DFT results

compound	space group	system	method	remark	result	observed
Hf2Fe2Si2C	C2/m	-	DFT-r2SCAN	metallic, and in good metals electrons carry most of the heat	bulk modulus divided by modulus of rigidity 1.42; longitudinal elastic wave velocity (vl) 5.79 km/s; transverse acoustic velocity 3.49 km/s; mean sound velocity vm 3.86 km/s; Debye temperature θD 486 K; lower limit of lattice thermal conductivity 1.3 W m⁻¹ K⁻¹	-
PbSe (lead monoselenide)	No. 186	-	r²SCAN+rVV10	-	bulk modulus B 35 GPa	PbSe (Fm-3m): bulk modulus 48.5 GPa
KCaVBr6	C2/c	-	r²SCAN+U+rVV10	-	saturation magnetization 0.079 T	-
AlF3 (aluminum trifluoride)	No. 65	-	DFT-r2SCAN	-	CBM effective mass 0.59 m₀	-
Co2Ge3	No. 15	-	DFT-r2SCAN	-	bulk modulus of elasticity 126 GPa	-
InxAl1−xP (x = 0.25)/InxGa1−xP (x = 0.5) heterojunction grown on GaAs(001)	-	-	HSE06 + SOC	-	band offset CBM(In0.5Ga0.5P) − CBM(In0.25Al0.75P) 0.228 eV; band offset VBM(In0.25Al0.75P) − VBM(In0.5Ga0.5P) -0.337 eV; calculated band gap Eg of In0.25Al0.75P 2.049 eV; calculated band gap Eg of In0.5Ga0.5P 1.940 eV	-
Ag8Cu	C2/m	+4.5% biaxial strain in the (100) plane, other dimensions held	DFT-r2SCAN	-	calculated VBM–CBM gap 0.00 eV	-
B20 cobalt monogermanide	No. 198	-	the RPA on formation and cohesion (on r²SCAN's orbitals)	-	RPA cohesive energy 4.18 eV per atom	-
51R-carborundum	-	-	MACE-MPA-0+D3(BJ) (machine-learned potential)	-	V/N 10.4 Å³/atom	volume 10.34 Å³/atom (51-layer polytype, diffraction)
HfTi7N8	Fm-3m	-	DFT-r2SCAN	without LO-TO splitting	highest optical phonon frequency at Γ 668 cm-1	-
MgCoB4	No. 55	-	DFT-r2SCAN	-	average imaginary part of the interband relative permittivity (800–2500 nm) 13	-
CsKAg2Te2	No. 164	-	DFT-r2SCAN	-	lowest optical-branch frequency at the BZ center (negative for an imaginary mode) 36.87 cm-1	-
Ti6ZnBi	No. 200	-	DFT-r2SCAN	The state that began with all its spins parallel has moments of quite other sizes, and lies 3.4 meV per spin above this order in r2SCAN, which is far more than in the model. So its spins don't follow the model, and none of these values can be relied on	mean local plus induced spin moment per Ti atom 0.85 Bohr magnetons	-
Ti2V5Mo4	No. 12	-	DFT-r2SCAN	-	mean Bader charge on titanium atoms 1.04 e; mean Bader charge on vanadium atoms 0.38 e; mean Bader charge on molybdenum atoms -0.99 e	-
TiTcO4	No. 119	-	r²SCAN+U	-	V/N 11.9 Å³/atom	-
C12H12N2O2	No. 15	-	r²SCAN+rVV10	-	enthalpy of formation -0.06 eV per atom	-
Dy2ZnS4	No. 62	Mg_Dy center, crystallographic site 4a located at 0, 0, 0	r²SCAN with HSE06 band edges	-	PL FWHM (300 K, electron capture, initial charge 0) 0.46 eV	-
Rh2PtSn4	No. 166	-	DFT-r2SCAN	-	maximum ρλ over the transport axes 31.0 ×10⁻¹⁶ Ω m²	-
Sr3ZrO5	No. 140	-	r²SCAN+rVV10	-	V/N 15.9 Å³/atom	-
CdMn2SnCl8	P2/m	-	r²SCAN+U+rVV10	-	net magnetization 0.00 Bohr magnetons per atom	-
Ba2Pd(AsO4)2	C2/m	-	DFT-r2SCAN	-	mean Bader charge on barium atoms 1.68 e; mean Bader charge on palladium atoms 0.95 e; mean Bader charge on arsenic atoms 2.76 e; mean Bader charge on oxygen atoms -1.23 e	-
BaGeV2O8	No. 147	-	DFT-r2SCAN	-	Ba RMS displacement per axis at 298 K 0.112 Å; Ge RMS displacement per axis at 298 K 0.075 Å; V RMS displacement per axis at 298 K 0.077 Å; O RMS displacement per axis at 298 K 0.106 Å	-
Zr4In2CP	No. 164	-	DFT-r2SCAN	-	mean Bader charge on zirconium atoms 1.51 e; mean Bader charge on indium atoms -0.95 e; mean Bader charge on carbon atoms -2.26 e; mean Bader charge on phosphorus atoms -1.87 e	-
BeO (beryllium monoxide)	No. 223	-	HSE06+BSE	-	binding energy of the lowest Q = 0 exciton 0.725 eV; lowest optically allowed excitonic transition energy 6.290 eV; n_BSE(589 nm) 1.663	BeO (P63mc): refractive index 1.71 (average index); BeO (wurtzite, P63mc): exciton binding energy 175 meV
hexagonal WSe2(0001) covered by cubic NaBr(100)	-	-	r²SCAN+rVV10	-	work of interfacial separation 0.238 J m⁻²; shortest nearest-neighbor distance across the interface 3.70 Å; interfacial dipole energy 0.0300 eV	-
arsenopyrite-type RuSbTe	-	V_Sb^{×} center, at the Sb-rich extreme	DFT-r2SCAN	-	unrelaxed E_form 3.75 eV; change in net magnetisation 0.9 Bohr magnetons	-
SbP2O7	No. 14	-	r²SCAN shifted to the HSE06 gap	-	refractive index n (λ → ∞) 1.70; optical permittivity ε_opt 2.90; refractive index at 589 nm 1.73; long-wavelength birefringence 0.021; birefringence at 589 nm 0.024; Abbe number (νd) 44	-
RbNa7Co2O6	C2/m	(001) surface, ending in half a plane of Rb over NaO	r²SCAN+U	-	surface energy per unit area 0.48 J m⁻²	-
La5Ge2P2	No. 64	-	r²SCAN+rVV10	-	maximum ρλ over the transport axes 44.5 ×10⁻¹⁶ Ω m²	-
TiPt6Ga	P4/mmm	-	rev-vdW-DF2	-	DOS within ~0.4 eV of EF 0.486 states/eV per atom	-
InGaZnO4 (indium gallium zinc oxide)	No. 10	V_Ga–Sn_In center, chemically ordered alloy	DFT-HSE06	the host may rearrange around Sn_In–v_Ga(+1)	metastable trap level Et − Ev (+1/0) 1.52 eV; metastable donor ionization energy (+1/0) 1.46 eV	-
AgZrF6	No. 2	-	DFT-r2SCAN	without LO-TO splitting	highest optical phonon frequency at Γ 610 cm-1	-